Task: estimate the r2SCAN result for chalcopyrite copper gallium sulfide (CuGaS2).
Answer: volume at 300 K 18.79 Å³/atom, density at 300 K 4.36 g/cm³, static bulk modulus 86 GPa, bulk modulus at 0 K 84 GPa, bulk modulus at 300 K 82 GPa and heat capacity at constant pressure at 300 K 90.8 J/(mol K)
In the lab, it shows a volume of 18.75 Å³/atom (diffraction), a density of 4.35 g/cm³ (gallite, calculated from X-ray cell), a bulk modulus of 97 GPa (chalcopyrite) and a heat capacity of 89.2 J/(mol K) (single crystal).

Q: What does harmonic phonons (r2SCAN+U+rVV10, with PBEsol+U's Born charges) give for MnTaOF₅·4H₂O in P2₁?
A: The ratio of the lowest phonon gap's upper edge to its lower (1 if there is no gap) by r2SCAN+U is 1.03, the zero-point energy by r2SCAN+U is 160.1 meV per atom, the vibrational entropy at 298 K by r2SCAN+U is 372 J/(mol K) and the harmonic heat capacity at 298 K by r2SCAN+U is 314 J/(mol K).